Calculated properties

At the r2SCAN+rVV10 level, K2ReOBr5 (I4mm) shows a Re NQCC (absolute value) of 791 MHz, a frequency of the uppermost Re NQR line of 237 MHz, an EFG tensor eigenvalue V_zz for O of -6.97 ×10²¹ V/m², an electric field gradient asymmetry η at the oxygen nucleus of 0.00, an O NQCC (absolute value) of 4.32 MHz and a frequency of the uppermost O NQR line of 1.29 MHz. According to r2SCAN, O3-type NaTiS2 has a Ti NQCC (absolute value) of 5.23 MHz, a frequency of the uppermost Ti NQR line of 1.12 MHz, an EFG tensor eigenvalue V_zz for S of -0.45 ×10²¹ V/m², an electric field gradient asymmetry η at the sulfur nucleus of 0.00, a S NQCC (absolute value) of 0.747 MHz and a frequency of the uppermost S NQR line of 0.374 MHz. According to r2SCAN+rVV10, C2H8Cl6CuNZr (P21/c) has a Cu NQCC (absolute value) of 10.8 MHz, a frequency of the uppermost Cu NQR line of 5.88 MHz, an EFG tensor eigenvalue V_zz for Zr of -5.09 ×10²¹ V/m², an electric field gradient asymmetry η at the zirconium nucleus of 0.18, a Zr NQCC (absolute value) of 21.6 MHz and a frequency of the uppermost Zr NQR line of 6.45 MHz. According to r2SCAN+U+rVV10, TlCdVCl6 (C2/c) has a V NQCC (absolute value) of 8.57 MHz and a frequency of the uppermost V NQR line of 1.74 MHz. According to r2SCAN, La3Co4Si4 (I-43m) has a Co NQCC (absolute value) of 13.3 MHz, a frequency of the uppermost Co NQR line of 2.84 MHz, an EFG tensor eigenvalue V_zz for Si of -2.82 ×10²¹ V/m² and an electric field gradient asymmetry η at the silicon nucleus of 0.00. At the r2SCAN level, CaCrO4 (I41/a) shows a Cr NQCC (absolute value) of 10.5 MHz, a frequency of the uppermost Cr NQR line of 5.23 MHz, an EFG tensor eigenvalue V_zz for O of 4.09 ×10²¹ V/m², an electric field gradient asymmetry η at the oxygen nucleus of 0.34, an O NQCC (absolute value) of 2.53 MHz and a frequency of the uppermost O NQR line of 0.743 MHz. Experimentally, CaCrO4 (I41/amd) has a quadrupole coupling of 4.55 MHz (for Cr, for ⁵³Cr, at 295 K, by nuclear magnetic resonance). At the r2SCAN level, MgCoIn2 (Cmcm) shows a Co NQCC (absolute value) of 28.5 MHz, a frequency of the uppermost Co NQR line of 5.78 MHz, an EFG tensor eigenvalue V_zz for In of -9.84 ×10²¹ V/m², an electric field gradient asymmetry η at the indium nucleus of 0.74, an In NQCC (absolute value) of 184 MHz and a frequency of the uppermost In NQR line of 29.2 MHz. According to r2SCAN+rVV10, Ba4O3 (P-43m) has an O NQCC (absolute value) of 0.433 MHz and a frequency of the uppermost O NQR line of 0.130 MHz. According to r2SCAN, DyNi4As2 (P42/mnm) has an As NQCC (absolute value) of 52.3 MHz and a frequency of the uppermost As NQR line of 28.6 MHz. According to r2SCAN, La2ScAg3Sn4 (P-4m2) has a Sc NQCC (absolute value) of 6.56 MHz and a frequency of the uppermost Sc NQR line of 1.41 MHz. According to r2SCAN, Hf4Mn7Ge6 (Im-3m) has a Ge NQCC (absolute value) of 15.9 MHz and a frequency of the uppermost Ge NQR line of 2.65 MHz. According to r2SCAN, V2Ru5As (Pbam) has an As NQCC (absolute value) of 66.7 MHz and a frequency of the uppermost As NQR line of 34.6 MHz.